First-principles data

Compound, Symmetry, System, experiment, Functional, Remark, Result
Nb4B2SnAs, P-6m2, -, -, SevenNet-l3i5 (machine-learned potential), -, lowest optical-branch frequency at the BZ center (negative for an imaginary mode) 69.14 cm⁻¹
Ca2Pd3Si, R-3m, +1% biaxial strain in the (11-20) plane, -, r²SCAN, -, lowest optical-branch frequency at the BZ center (negative for an imaginary mode) 81.35 cm⁻¹
In2Ga4Bi, P2/m, -, -, r²SCAN, -, average Bader volume of In 25.9 Å³; average Bader volume of Ga 19.9 Å³; average Bader volume of Bi 31.5 Å³
BaCaGa4O8, Imm2, -, -, r²SCAN, -, wavenumber of the most intense Raman band 520 cm⁻¹; percent of the area under the Raman spectrum due to the strongest band 43; scattering efficiency per unit path length and solid angle of the strongest Raman peak 86 ×10⁻⁹ per cm per sr; differential Raman cross section per unit volume summed over all lines 200 ×10⁻⁹ per cm per sr; average electronic dielectric constant 3.32
CaSn(BO3)2, R-3, "Ca vacancy, in the growth that favours it most", -, r2SCAN with HSE06 band edges, -, formation energy with the Fermi level at midgap 2.28 eV
KCr5O8, C2/m, -, -, r2SCAN+U, -, largest magnetic moment from the spin density integrated over an atomic sphere 2.41 μB
Ba2BiSbO6, C2/m, -, -, r²SCAN, without LO-TO splitting, highest phonon wavenumber at q = 0 (without LO–TO splitting) 684 cm⁻¹
Fe6CoSi, R-3m, -, -, r²SCAN, -, maximum local magnetic moment 2.84 μB; net magnetization 2.16 T; magnitude of the spin polarisation P at the Fermi energy 20 %; energy of the lowest non-ferromagnetic order relative to the ferromagnetic state 157 meV per magnetic atom
CaPdGe2, Immm, -, -, r²SCAN, -, "resistivity × MFP, worst axis 52.3 ×10⁻¹⁶ Ω m²"
TiTaCrMn, F-43m, -, -, r²SCAN, -, interband part of Im ε(ω) at a photon energy of 3 eV 25; interband part of Im ε(ω) at a photon energy of 5 eV 19
TaNbRu2Sb2, Pm, -, -, r²SCAN, -, cell volume per atom 19 A^3/atom
La2Au4GaAl3, P-4m2, -, -, r²SCAN, -, Ga 4s orbital occupancy per atom 1.2; occupied Ga 4s band centre relative to EF -6.57 eV; Ga 4p orbital occupancy per atom 2.3; occupied Ga 4p band centre relative to EF -3.10 eV; Al 3p orbital occupancy per atom 2.3; occupied Al 3p band centre relative to EF -2.97 eV
HoPtSn, P-62m, -, volume = 21.00 Å³/atom (diffraction), r²SCAN, -, ZPE-induced relative change in equilibrium volume 0.27 % of volume; equilibrium volume at 300 K 21.53 A^3/atom; mass density at 300 K 12.31 g/cc; bulk modulus without zero-point or thermal effects 122 GPa; incompressibility at 0 K 121 GPa; incompressibility at 300 K 117 GPa
Zr4InB2Se, P-6m2, constrained to the Zr4InC2Se lattice, -, WC, -, density of states N(E) averaged over approximately EF ± 0.2 eV 0.515 states/eV per atom
Ti2Nb2GaC3, P63/mmc, -, -, r²SCAN, -, bulk modulus B 202 GPa
LiZn7Ag6, Amm2, -, -, r²SCAN, -, cell volume per atom 15 A^3/atom
CaMgPb, Pnma, -, -, r²SCAN, -, interband part of Im ε(ω) at a photon energy of 3 eV 18; interband part of Im ε(ω) at a photon energy of 5 eV 5.6
Ra4PbTe5, I4/mmm, -, -, r2SCAN+rVV10, -, distance to the convex hull 45 meV/atom; cohesive energy per atom 3.88 eV per atom; crystal density 6.51 g/cc; DFT+SOC formation energy -1.626 eV per atom
"P63mc AlN(0001)B on P63/mmc MoTe2(0001), fit 2", -, -, -, r2SCAN+rVV10 with HSE06 band edges, -, hole barrier from AlN into MoTe2 -0.690 eV; electron barrier from MoTe2 into AlN 3.75 eV
Ba3La4O9, R3, -, -, GW (G0W0 from r2SCAN), -, Z_VBM 0.76; quasiparticle weight at the conduction band minimum 0.83
Hf4Al3, P6/mmm, -, -, "a learned potential, quasi-harmonic to first order, on a structure that the potential relaxed and DFT didn't", -, "mean linear thermal expansivity at 300 K calculated with a machine-learned force field (MLFF) 8.3 ×10⁻⁶ K⁻¹; linear thermal expansivity α averaged over 300–1000 K with a machine-learned force field 8.7 ×10⁻⁶ K⁻¹; Grüneisen γ (300 K, ML potential) 1.49; thermal pressure coefficient αK_T at 300 K (MLIP) 3.00 MPa/K; MLIP-predicted coefficient of thermal expansion αa at 300 K 7.3 ×10⁻⁶ K⁻¹; αb (300 K, MLIP) 7.3 ×10⁻⁶ K⁻¹"
TlCrSnBr6, P312, -, -, r2SCAN+U+rVV10 shifted to the HSE06 gap, -, RI (long-wavelength limit) 2.17; ε∞ 4.71; 589 nm refractive index 2.33; static electronic birefringence 0.065; optical anisotropy Δn (589 nm) 0.056; lowest photon energy with direct absorption coefficient α_dir ≥ 1 μm⁻¹ 1.94 eV
CaCuAl4, Cmcm, -, -, r²SCAN, -, "absorption cross section per particle volume (C_abs/V) for a small sphere immersed in water, 400 to 700 nm 9.9 μm²/μm³; absorption cross section per particle volume (C_abs/V) for a small sphere immersed in water, 700 to 1350 nm 4.2 μm²/μm³"
Zn2Al3CrO8, R-3m, evaluated at temperature T = 600 K, -, r2SCAN+U, -, "intragrain lattice thermal conductivity along a for a grain size of 100 nm 8.7 W/mK; single-grain lattice thermal conductivity κl (b axis, 100 nm grain) 8.7 W/mK; κL ∥ c (within one 100 nm grain) 9.0 W/mK"